r2SCAN predicts that RuGa2 (Fddd) ((001) plane strained biaxially by +1%) has a computed direct band gap of 1.171 eV.
B3LYP gives Sr2Sc3InO8 (Cm) ((100) plane strained biaxially by +2.25%) a computed direct band gap of 5.075 eV, an E_strained − E_unstrained of 10.77 meV atom⁻¹ and a mean biaxial stress (tension positive) of 5.678 GPa.
GW (G₀W₀@HSE06) gives Sn2HfSiO6 (R3) a computed direct band gap of 5.043 eV.
PBEsol predicts that RuSbP (Pmn2_1) (remark: doubtful: the gap is so narrow that the bands may be crossed or inverted) has a computed direct band gap of 0.802 eV.
r2SCAN predicts that Sr3ZnO4 (Amm2) has a computed direct band gap of 2.232 eV.
HSE06 gives HfO2 (Pca2_1) (-1.5% axial strain in the [001] direction) a computed direct band gap of 6.381 eV, a directionally averaged hole effective mass (harmonic mean) of 1.869 m_0, an E_strained − E_unstrained of 2.808 meV atom⁻¹ and an applied uniaxial stress (σ > 0 for tension) of -5.380 GPa. Measurements on unstrained HfO2 (monoclinic, P21/c) find a smallest direct gap of 5.61 eV (powder, 300 K, diffuse reflectance).
M06-HF predicts that In5GaP4Sb2 (Pmm2) (-1.6% biaxial strain in the (010) plane) has a computed direct band gap of 5.055 eV.
RS-DDH predicts that WSTe (R3m) (pressure: 3 GPa) has a computed direct band gap of 1.835 eV.
HSEsol gives K2NiF4-type Rb2ZnF4 (I4/mmm) a computed direct band gap of 7.755 eV.
TASK predicts that CuAlSTe (Cc) ((001) plane strained biaxially by +3%) has a computed direct band gap of 2.124 eV.
sX-LDA predicts that SnZnSe2 (Pmmn) has a computed direct band gap of 0.978 eV and a median optical transition energy of 3.159 eV.
PBEsol gives K2NaAg3C6 (C2/m) a computed direct band gap of 2.218 eV.